formula; space group; theory; result; experimental value
rhombohedral tricalcium tungstate; R3̄, no. 148; r²SCAN; "electronic contribution to the dielectric constant 3.72; ε_ion 9.86; RI 1.93; birefringence magnitude 0.038; reflectivity below the band gap 0.101; electronic dipole polarizability 15.7 Å³ per formula unit"; -
monoclinic MnPO₄·H₂O; C2/c, no. 15; HSE; "electronic contribution to the dielectric constant 3.15; RI 1.77; birefringence magnitude 0.181; reflectivity below the band gap 0.078; electronic dipole polarizability 8.88 Å³ per formula unit"; -
rhombohedral BiMg₂FeO₆; R3, no. 146; HSE; "electronic contribution to the dielectric constant 4.77; RI 2.18; birefringence magnitude 0.003; reflectivity below the band gap 0.138; electronic dipole polarizability 14.8 Å³ per formula unit"; -
monoclinic Ca₂CuRuO₆; P2₁/c, no. 14; HSE; "electronic contribution to the dielectric constant 10.9; RI 3.30; birefringence magnitude 0.233; reflectivity below the band gap 0.286; electronic dipole polarizability 20.3 Å³ per formula unit"; -
orthorhombic SrV₂O₅; Pmmn, no. 59; HSE; "electronic contribution to the dielectric constant 3.76; RI 1.94; birefringence magnitude 0.090; reflectivity below the band gap 0.102; electronic dipole polarizability 12.2 Å³ per formula unit"; -
rhombohedral SiP₂S₆; R3, no. 146; r2SCAN and r2SCAN+rVV10; "electronic contribution to the dielectric constant 6.49; ε_ion 3.63; RI 2.55; birefringence magnitude 0.635; reflectivity below the band gap 0.190; electronic dipole polarizability 28.5 Å³ per formula unit"; -
Sr3Nb2O8; R-3m; HSE; "electronic contribution to the dielectric constant 3.30; RI 1.82; birefringence magnitude 0.034; reflectivity below the band gap 0.084; electronic dipole polarizability 21.1 Å³ per formula unit"; -
4H-tin(IV) sulfide; -; HSE; "electronic contribution to the dielectric constant 6.40; RI 2.53; birefringence magnitude 0.497; reflectivity below the band gap 0.188; electronic dipole polarizability 10.6 Å³ per formula unit"; "SnS2 (CdI2 type, P-3m1): size of the birefringence = 0.69 (single crystal, at 690 nm); SnS2 (P-3m1): electronic permittivity = 5.7 (along c), refractive index = 2.85 (at 589 nm, middle principal value)"